First-principles data

We ran HSE on MnAu$_2$F$_8$ in P2$_1$/c, no. 14 and found that its computed E$_{gap}$ is 2.64 eV. When Sr$_2$FeScO$_5$ in Cmc2$_1$, no. 36 is calculated with HSE, the computed E$_{gap}$ is 4.21 eV. We ran HSE on CoFeF$_6$ in P$\bar{1}$, no. 2 and found that its computed E$_{gap}$ is 3.86 eV. When Ba(VO)2(PO4)2 in P21/c is calculated with HSE, the computed E$_{gap}$ is 3.88 eV. We ran r²SCAN on Mg$_2$Zn in Pnma, no. 62 and found that its computed E$_{gap}$ is 0.00 eV. When antifluorite sodium sulfide is calculated with r²SCAN, the computed E$_{gap}$ is 3.13 eV. When Na$_3$MoO$_3$F$_3$ in R3, no. 146 is calculated with PBEsol0, the computed E$_{gap}$ is 6.50 eV. We ran r²SCAN+rVV10 on C$_4$H$_{13}$Na$_5$O$_{16}$P$_2$ in C2/c, no. 15 and found that its computed E$_{gap}$ is 5.61 eV. We ran r²SCAN on Zr$_3$Ti$_3$C$_2$N$_4$ in Pmm2, no. 25 and found that its computed E$_{gap}$ is 0.00 eV. We ran HSE on Rb$_2$CuScCl$_6$ in Fm$\bar{3}$m, no. 225 and found that its computed E$_{gap}$ is 3.70 eV. We ran r²SCAN on Sc3TaMn8 in P1 and found that its computed E$_{gap}$ is 0.00 eV. We ran r²SCAN+rVV10 on Y₂In₃UTe₆ (yttrium indium uranium telluride) in C2/m and found that its computed E$_{gap}$ is 0.24 eV. When AuAl in P213 is calculated with HSE, the computed E$_{gap}$ is 0.00 eV. In the lab, AuAl (phase not stated) shows a band gap of 0 eV (metallic, no gap). We ran HSE on Ba$_5$SrLa$_2$In$_8$ in I4/mmm, no. 139 ((100) biaxial strain, ε$_∥$ = +2%, ε$_⊥$ = 0) and found that its computed E$_{gap}$ is 0.00 eV. When A15 Nb$_3$Sb is calculated with HSE, the computed E$_{gap}$ is 0.00 eV. In experiments on it, the band gap is 0 eV (a metal, no gap). When Cs$_3$VF$_8$ in P6$_3$mc, no. 186 is calculated with r²SCAN, the computed E$_{gap}$ is 0.53 eV. We ran HSE on alpha-triphosphorus pentanitride in C2/c, no. 15 and found that its computed E$_{gap}$ is 5.12 eV. Measurements on P3N5 (amorphous) find an optical gap of 5.1 eV (film, approximate value). When Sr$_{10}$Mg$_4$FeMo$_5$O$_{30}$ in P$\bar{1}$, no. 2 is calculated with HSE, the computed E$_{gap}$ is 1.06 eV. When Mn$_2$GeCl$_6$ in C2/m, no. 12 is calculated with HSE, the computed E$_{gap}$ is 4.36 eV. When Cs$_2$Au$_6$Se$_3$S in Cm, no. 8 is calculated with r²SCAN, the computed E$_{gap}$ is 2.27 eV. When Sr$_2$HgO$_2$Cl$_2$ in C2/m, no. 12 ((001) biaxial strain, ε$_∥$ = +1%, ε$_⊥$ = 0) is calculated with B3PW91, the computed E$_{gap}$ is 5.25 eV. We ran LAK on MnN$_2$Se$_2$ in P$\bar{3}$m1, no. 164 and found that its computed E$_{gap}$ is 0.00 eV. We ran RS-DDH on GeSi5N8 in F-43m and found that its computed E$_{gap}$ is 5.19 eV. We ran HSE on RbRhUS$_3$ in Cmcm, no. 63 and found that its computed E$_{gap}$ is 0.00 eV.